DFT results

Q: What does r2SCAN give for Heusler InAg₂Li?
A: The density is 7.90 g/cm³, the cohesive energy is 2.65 eV/atom and the states at Fermi level is 0.27 per eV per atom.

Task: estimate the GFN1-xTB (tight binding) result for B1 silver monochloride ((001) plane strained biaxially by +2%, remaining dimensions unchanged).
Answer: energy relative to the unstrained cell 7.320 meV/atom and mean in-plane stress, positive in tension 2.516 GPa

Task: estimate the r2SCAN result for Pd₂LaSiP in I4mm.
Answer: resistivity at 300 K 23.1 μΩ cm

Q: What does PET-OMat-S (machine-learned potential) give for Al₅AgMoW in P4/mmm?
A: The volume is 15.6 Å³ per atom.

Task: estimate the PET-OMAD-S (machine-learned potential) result for cubic ruthenium ditelluride (remark: without LO-TO splitting).
Answer: top optical phonon 224 cm⁻¹
In experiments on RuTe2 (Pa-3), the highest zone-centre phonon is 247 cm⁻¹ (single crystal, 80 K, far-infrared reflectance peak).

Task: estimate the r2SCAN result for diplatinum silicide in I4/mmm (under uniaxial strain of +2.25% in the [100] direction).
Answer: calculated band gap 0.00 eV

Q: What does r2SCAN+rVV10 give for GaBP₂ in R3m ((0001) plane strained biaxially by +3%, remaining dimensions unchanged)?
A: The calculated smallest direct gap is 1.241 eV.

Q: What does r2SCAN give for ThZnN₂ in P6₃/mmc (temperature: 300)?
A: The share of the heat-carrying phonons' scattering that is by four-phonon collisions at 300 K by the Boltzmann equation in r2SCAN is 7 % and the free path beyond which half of the heat is carried at 300 K by the Boltzmann equation in r2SCAN is 135.0 nm.

Q: What does r2SCAN+rVV10 give for Bi₂AuAc in P4/nmm?
A: The net moment is 0.00 μB per atom.

Q: What does r2SCAN+U give for FeCo₃Zn₂O₈ in R3̄m?
A: The volume is 9.7 Å³ per atom.

Task: estimate the PBEsol result for In₂Li₃ in R3̄m.
Answer: resistivity from phonons at 300 K (in the basal plane) 10.09 μΩ cm, resistivity from phonons at 300 K (along c) 15.67 μΩ cm, electron-phonon coupling constant λ 0.314 and electrons' mean free path at 300 K 14.89 nm

Q: What does r2SCAN give for BeRu₄Ta₂As in P4/mmm?
A: The density is 12.46 g/cm³, the cohesive energy is 6.32 eV/atom and the states at Fermi level is 0.51 per eV per atom.